r2SCAN and r2SCAN+rVV10 predicts that Ag3TaS4 [P-43m] has an electronic dielectric constant of 4.56, a phonon contribution to the static permittivity of 0.35, a RI of 2.13, an optical birefringence of 0.000, a sub-bandgap reflectance of 0.131 and an electronic dipole polarizability of 28.2 Å³ per formula unit.

r2SCANh predicts that the bismuth niobium oxide BiNbO4 [Cc, monoclinic] has an electronic dielectric constant of 5.36, a frequency of the softest optical mode at the Brillouin-zone center of 44 cm⁻¹ and a highest zone-centre vibrational frequency including the LO shift of 956 cm⁻¹.

r2SCAN meta-GGA gives Ba3Ti3O6(BO3)2 [P-62m, hexagonal] (remark: has imaginary modes) an electronic dielectric constant of 4.59, a RI of 2.14, an optical birefringence of 0.176, a sub-bandgap reflectance of 0.132, an electronic dipole polarizability of 33.3 Å³ per formula unit and a largest ωLO among the polar modes of 1375 cm⁻¹.

r2SCAN+U and HSE06 gives Cr4OF11 [P1, triclinic] an electronic dielectric constant of 2.97, a phonon contribution to the static permittivity of 3.14, a RI of 1.72, an optical birefringence of 0.243, a sub-bandgap reflectance of 0.070 and an electronic dipole polarizability of 17.3 Å³ per formula unit.

As measured, InSe (phase not stated) has an electronic permittivity of 4.9 (along c). r2SCAN and r2SCAN+rVV10 predicts that monoclinic InSe [C2/m, monoclinic] has an electronic dielectric constant of 9.92, a phonon contribution to the static permittivity of 6.08, a RI of 3.15, an optical birefringence of 0.703, a sub-bandgap reflectance of 0.268 and an electronic dipole polarizability of 9.52 Å³ per formula unit.

r2SCAN meta-GGA predicts that CuBSe2 [Pna21, orthorhombic] has an electronic dielectric constant of 8.64, a phonon contribution to the static permittivity of 0.93, a RI of 2.94, an optical birefringence of 0.102, a sub-bandgap reflectance of 0.242 and an electronic dipole polarizability of 11.6 Å³ per formula unit.

r2SCAN and r2SCAN+rVV10 gives the magnesium mercury telluride MgHgTe2 [I-42d, tetragonal] an electronic dielectric constant of 7.62, a phonon contribution to the static permittivity of 5.18, a RI of 2.76, an optical birefringence of 0.022, a sub-bandgap reflectance of 0.219 and an electronic dipole polarizability of 22.4 Å³ per formula unit.

In experiments on CuWO4 (P-1), the electronic permittivity is 4.5 (along c, fit to index dispersion from interference fringes). r2SCAN and HSE06 predicts that the copper tungsten oxide CuWO4 [P-1, triclinic] has an electronic dielectric constant of 4.31, a phonon contribution to the static permittivity of 5.39, a RI of 2.08, an optical birefringence of 0.219, a sub-bandgap reflectance of 0.122 and an electronic dipole polarizability of 9.13 Å³ per formula unit.